zircon-type HoVO₄ by r2SCAN (remark: 4f levels left out) => theoretical smallest direct gap 3.32 eV; vs experimental value: band gap = 3.79 eV (optical absorption)
Ba₂TmInSe₅ (Cmc2₁), calculated at 600 K by r²SCAN+rVV10 => cubic-to-harmonic force ratio in percent at classical thermal displacements 30, percentage share of four-phonon interactions in the scattering of heat-conducting phonons 12, wave-like tunneling share of κ_L in percent 17
C₉H₈BrNO₂ (P1̄) by r²SCAN+rVV10 shifted to the HSE06 gap => static index of refraction (electronic only) 1.98, electronic dielectric constant 3.93, refractive index at 589 nm 2.19, Δn (long-wavelength limit) 0.851, birefringence Δn at 589 nm 1.239, direct absorption edge (α = 1 μm⁻¹) 2.78 eV
Cu₂ZnGeSe₄ (I4̄), holes by r²SCAN + spin-orbit coupling (remark: The undoped crystal's own electrons and holes change the coefficient by 10 μV/K or more up to 10¹⁹ per cm³ at 600 K and up to 10²⁰ at 900 K, and the second set's often at heavier doping and lower temperature too. Those values, of which some even have their sign reversed, hang on the gap, and on giving electrons and holes the same relaxation time. r2SCAN usually makes a gap too narrow. HSE06 gives these bands a gap of 0.99 eV) => maximum PF/τ at 300 K 13 ×10¹⁰ W/(m K² s), maximum PF/τ at 600 K 41 ×10¹⁰ W/(m K² s), maximum PF/τ at 900 K 67 ×10¹⁰ W/(m K² s)
LiV₃I₈ (R3̄m) by r²SCAN+U+rVV10 => orbital-resolved DOS at E_F for V 3d (eV⁻¹ per V atom) 1.33, orbital-resolved DOS at E_F for I 5p (eV⁻¹ per I atom) 0.22
Ba₂Sr₂Bi₂S (I4/mmm) by r²SCAN + spin-orbit coupling (remark: The undoped crystal's own electrons and holes change the coefficient by 10 μV/K or more up to 10¹⁸ per cm³ at 600 K and up to 10¹⁹ at 900 K, and the second set's often at heavier doping and lower temperature too. Those values hang on the gap, and on giving electrons and holes the same relaxation time. r2SCAN usually makes a gap too narrow) => S_undoped(300 K) -116 μV/K, S_undoped(600 K) -60 μV/K, S_undoped(900 K) -51 μV/K
Al₅Si₄C₄N₅ (P3m1) by G0W0 with the Bethe-Salpeter equation (from r²SCAN) (remark: estimated for the indirect exciton, with the direct one at 2.55 eV) => theoretical optical energy gap from BSE on top of G0W0 1.33 eV
Mo₄ZnGeC₂ (P6̄m2) by r2SCAN => worst-axis resistivity scaling figure of merit ρ_0 × λ 65.7 ×10⁻¹⁶ Ω m²
Ga₄P₃As (R3m) by r2SCAN => lowest q = 0 optical phonon frequency ν_opt (minus sign if imaginary) 60.40 cm^-1, κ_l,avg (300 K) 45.41 W/mK, lattice thermal conductivity κ_⊥ (normal to c) at 300 K 50.42 W/mK, direction-averaged lattice contribution to the thermal conductivity at 300 K with every element isotopically pure 47.38 W/mK
Tm₂Cu(SO₄)₂(TeO₃)₂ (P1̄) by r²SCAN+U (remark: 4f levels left out) => hull distance 0.0 meV atom⁻¹, ρ_calc 5.74 g/cm^3, net non-4f magnetic moment 0.00 μB per formula unit, heat of formation with spin-orbit effects included -2.096 eV per atom
Sr₂ScGaS₅ (Cmc2₁), calculated at 600 K by r2SCAN => cubic-to-harmonic force ratio in percent at classical thermal displacements 28, percentage share of four-phonon interactions in the scattering of heat-conducting phonons 15, wave-like tunneling share of κ_L in percent 19
Ca₂AgBiS₄ (Fmm2), vanadium at the Ca position by r²SCAN with HSE06 band edges => number of unpaired spins in charge state +2 1, number of unpaired spins in charge state +1 2, number of unpaired spins in charge state 0 3